crystal & space group & system & method & remark & result & lab value \\
\hline
SrLaPt2Zn2 & P-3m1, #164 & - & r2SCAN meta-GGA & - & bulk modulus 71 GPa & - \\
Ti2VCo & Fm-3m, #225 & - & r2SCAN meta-GGA & - & reflectance (450 nm) 56 %; reflectance (550 nm) 54 %; reflectance (633 nm) 53 %; reflectance (650 nm) 52 % & - \\
huanzalaite (MgWO4) & - & carbon on the oxygen site, at (x, y, z) = (0.28, 0.39, 0.06), Wyckoff 4g & r2SCAN with HSE06 band edges & further charges may be stable & zero phonon line (hole capture at charge +3) 2.43 eV; relaxation energy (hole capture at charge +3) 0.94 eV; mean phonon energy (hole capture at charge +3) 89 meV; lower bound on the Huang Rhys factor (hole capture at charge +3) 10.6; emission peak if radiative (hole capture at charge +3) 1.49 eV & - \\
P63/mmc V2AlC(0001)/P63/mmc ZrNi3(0001) junction & - & - & r2SCAN+rVV10 & - & work of separation 4.62 J/m²; shortest distance across 2.31 Å; contact potential 0.16 eV & - \\
Nb6GaSn & Pm-3, #200 & using the Nb6AlGa cell parameters & r2SCAN meta-GGA & - & mean distance to the nearest neighbour 2.602 Å; mean distance from the Sn site to its 12 nearest neighbours 2.907 Å & - \\
Na2Ga2GeO6 & C2/m, #12 & antisite sodium on the gallium sublattice & r2SCAN with HSE06 band edges & further charges may be stable & emission width at 300 K (electron capture at charge -1) 0.69 eV & - \\
Cd5ZnO6 & C2/m, #12 & - & r2SCAN + SOC & The undoped crystal's own electrons and holes change the coefficient by 10 μV/K or more up to 10¹⁹ per cm³ at 300 K, up to 10²⁰ at 600 K and up to 10²⁰ at 900 K, and the second set's often at heavier doping and lower temperature too. Those values, of which some even have their sign reversed, hang on the gap, and on giving electrons and holes the same relaxation time. r2SCAN usually makes a gap too narrow. HSE06 gives these bands a gap of 1.02 eV & undoped Seebeck coefficient (third, 300 K) -222 μV/K; undoped Seebeck coefficient (third, 600 K) -111 μV/K; undoped Seebeck coefficient (third, 900 K) -86 μV/K & - \\
In3Ga2AlP6 & Pm, #6 & - & GLLB-SC & - & mean electron effective mass 0.14 electron masses & - \\
Co2Ni & C2/m & - & r2SCAN meta-GGA & metallic, and in good metals electrons carry most of the heat & bulk over shear modulus 2.42; longitudinal sound speed 6.15 km/s; transverse sound speed 3.18 km/s; mean sound speed 3.56 km/s; Debye temperature 482 K; minimum lattice thermal conductivity 1.4 W/(m K) & - \\
C22H18CoN2O10 & P-1, #2 & - & HSE06 hybrid DFT & - & calculated band gap 3.05 eV & - \\
Co7RhAs16O48 & C2/m & - & r2SCAN+U & - & formation energy -1.41 eV per atom & - \\
Y2ScN3 & Immm, #71 & - & r2SCAN meta-GGA & - & shear modulus 135 GPa; Young's modulus 324 GPa; Poisson ratio 0.20; density 5.39 g/cm³; hydrostatic bulk modulus 180 GPa; universal anisotropy index 0.01 & - \\
Cu9Mg8Fe3Sb4O27 & P-62m, #189 & - & r2SCAN+U & - & volume 11.8 Å³ per atom & - \\
Lu3BC3 & Cmcm, #63 & - & r2SCAN meta-GGA & - & shear modulus 60.5 GPa; Young's modulus 157 GPa; Poisson ratio 0.30; density 9.81 g/cm³; hydrostatic bulk modulus 131 GPa; universal anisotropy index 2.7 & - \\
Fm-3m CaF2(110)/R3c BiFeO3(11-20) heterojunction & - & - & r2SCAN+rVV10 with HSE06 band edges & - & valence offset (film less substrate) -3.11 eV; conduction offset (film less substrate) 3.00 eV & - \\
Ba8Te4Se3S & R-3m, #166 & - & r2SCAN+rVV10 & - & elastic constant (C11) 62.9 GPa; elastic constant (C12) 19.8 GPa; elastic constant (C13) 27.3 GPa; elastic constant (C33) 55.4 GPa; elastic constant (C44) 30.1 GPa; elastic constant (C14) -10.9 GPa & - \\
Ba6CoNi2Ge3 & Cm, #8 & - & HSE06 hybrid DFT & - & calculated band gap 0.00 eV & - \\
WNi6Pt2 & P-1, #2 & - & r2SCAN meta-GGA & - & plasma frequency 2.54 eV; rms Fermi velocity 1.67 ×10⁵ m/s; resistivity times mean free path 14.9 ×10⁻¹⁶ Ω m²; lowest plasma frequency 2.36 eV; highest plasma frequency 2.69 eV; resistivity times mean free path along best axis 13.4 ×10⁻¹⁶ Ω m² & - \\
Ca6ZrSe8 & Fm-3m & - & HSE06 hybrid DFT & - & calculated least direct gap 2.50 eV; calculated band gap with spin-orbit coupling 2.34 eV; calculated least direct gap with spin-orbit coupling 2.34 eV & - \\
SrPd2Ge2 & I4/mmm & - & r2SCAN meta-GGA & - & mean Bader charge (Sr) 1.42 e; mean Bader charge (Pd) -0.58 e; mean Bader charge (Ge) -0.13 e & - \\
Ba2YInTe5 & Cmc21, #36 & using the r2SCAN-rVV10 relaxed structure & r2SCAN with its own U and V & - & calculated band gap 1.09 eV & band gap 1.36 eV (powder, diffuse reflectance) \\
amorphous Se-Sb-Ge (34 at.% Sb and 27 at.% Ge, balance Se) & - & - & r2SCAN with HSE06's shift & a learned potential made the glass & refractive index at 1550 nm 4.359 & - \\
HfSn2O6 & P-31m, #162 & using the HfPt2O6 cell parameters & DFT (PBEsol) & - & static dielectric constant 15.4 & - \\
LaRh2GaGe & I4mm, #107 & - & r2SCAN meta-GGA & - & permittivity at 633 nm (ε1) 0.73; permittivity at 633 nm (ε2) 15 & - \\
FePt5 & C2/m, #12 & - & r2SCAN meta-GGA & - & density of states within about 0.4 eV of the Fermi level 0.841 states/eV per atom; spin polarisation near the Fermi level -18.01 %; largest spin moment on one atom 3.442 μB & - \\
AgBiW2O8 & C2/m & - & r2SCAN meta-GGA & - & formation energy -1.89 eV per atom & - \\
YRh2Si2 & P4/nmm, #129 & - & r2SCAN meta-GGA & - & width of hyperbolic range 0.00 eV; mean interband ε2 from 800 to 2500 nm 38 & - \\
Th2Al2C3 & Pnnm, #58 & - & r2SCAN meta-GGA & - & shear modulus 111 GPa; Young's modulus 268 GPa; Poisson ratio 0.20; density 8.32 g/cm³; hydrostatic bulk modulus 149 GPa; universal anisotropy index 0.02 & - \\
Tl3SrCd2F9 & P-3m1, #164 & - & r2SCAN meta-GGA & - & volume 18.5 Å³ per atom & - \\
ZnNi4O5 & Immm, #71 & - & HSE06 hybrid DFT & - & sizes of the largest moments within atomic spheres (Ni) 1.69 μB & - \\
Ir(111)–NiGe(111) interface & - & - & r2SCAN+rVV10 & - & spacing 1.99 Å & - \\
AgCrZrS4 & P2, #3 & - & r2SCAN shifted to the HSE06 gap & - & refractive index at 589 nm (at 20° from c) 3.32; refractive index at 589 nm (along b) 3.54; refractive index at 589 nm (at 14° from a) 3.80 & - \\